First-principles data

## R-3 MgTiO3(10-14) on C2/m HgCdO2(010)
r²SCAN+rVV10 results
interfacial work of separation: 1.00 J/m^2
shortest distance across the interface: 2.06 Å
interface dipole (ID): 1.45 eV

## Ni2SeS [Cmm2], at 300 K
r²SCAN results
remark: metallic, and in good metals electrons carry most of the heat; the lattice part leaves out scattering by electrons, so may be too high
lattice thermal conductivity κ_L: 2.6 W m-1 K-1
lattice thermal conductivity without isotope scattering: 2.6 W m-1 K-1
κ_ph with boundary scattering for 100 nm grains: 1.8 W m-1 K-1
lattice component of thermal diffusivity: 1.2 mm²/s
C_V: 2.18 MJ/(m³ K)
heat-capacity-weighted anharmonic linewidth-to-frequency ratio in percent: 3.1

## Cs3NbTeS3 [No. 160]
r²SCAN+rVV10 shifted to the HSE06 gap results
ordinary index n_o at 589 nm (E ⊥ c): 2.22
n (E ∥ c, λ = 589 nm): 2.33

## CuAsO4 [No. 12], point defect As(Cu)
r²SCAN+rVV10 with HSE06 band edges results
remark: further charges may be stable
zero-phonon line for hole capture in charge state +1: 1.28 eV
relaxation energy E_rel (hole capture, initial charge +1): 0.66 eV
mean phonon energy ħω for hole capture at q = +1: 42 meV
Huang–Rhys factor S (lower bound, hole capture, q = +1): 15.8
classical energy barrier for hole capture by multiphonon emission at charge +1: 0.15 eV
PL peak position for radiative hole capture by the +1 charge state: 0.62 eV

## rock-salt VN
GGA-PBEsol results
compression modulus: 346 GPa
expt.: VN (Fm-3m): bulk modulus = 267.7 GPa (film, from elastic constants measured by line-focus acoustic microscopy)

## Nb on 3C-SiC(110)
r²SCAN with HSE06 band edges results
remark: this method failed its lab check
electron injection barrier: 0.47 eV
hole injection barrier: 1.75 eV

## Hg2GeSe4 [No. 111], (100) surface plane
r²SCAN+rVV10 results
surface energy σ: 0.35 J/m^2

## CS2 [No. 164]
HSE results
remark: doubtful: it includes the strain energy of another functional's geometry
energy difference ΔE with respect to the Cmce phase: 1325 meV atom⁻¹

## V2Co2Ir2ZnAl [P-4m2]
r²SCAN results
abs(C_Q) for Zn: 0.538 MHz
highest nuclear quadrupole resonance frequency of zinc: 0.161 MHz
EFG V_zz (Al): -0.06 ×10²¹ V/m²
EFG asymmetry parameter η at the Al site: 0.00
abs(C_Q) for Al: 0.209 MHz
highest nuclear quadrupole resonance frequency of aluminum: 0.063 MHz

## Ba3SrNb2O9 [No. 164]
r²SCAN results
remark: without LO-TO splitting
highest-frequency Γ mode without LO–TO splitting: 830 cm^-1

## K2CaMgSb2 [P-4m2]
r²SCAN+rVV10 results
square root of the c-axis mean-square displacement (MSD) of K at 298 K: 0.149 Å
square root of the mean-square displacement (MSD) of K along an axis normal to c at 298 K: 0.172 Å
square root of the c-axis mean-square displacement (MSD) of Ca at 298 K: 0.130 Å
square root of the mean-square displacement (MSD) of Ca along an axis normal to c at 298 K: 0.108 Å
square root of the c-axis mean-square displacement (MSD) of Mg at 298 K: 0.140 Å
square root of the mean-square displacement (MSD) of Mg along an axis normal to c at 298 K: 0.117 Å

## V2Ir9Cu [P4/mmm]
r²SCAN results
σ_abs/V for a small spherical nanoparticle in water at λ = 400–700 nm: 6.6 μm²/μm³
σ_abs/V for a small spherical nanoparticle in water at λ = 700–1350 nm: 2.2 μm²/μm³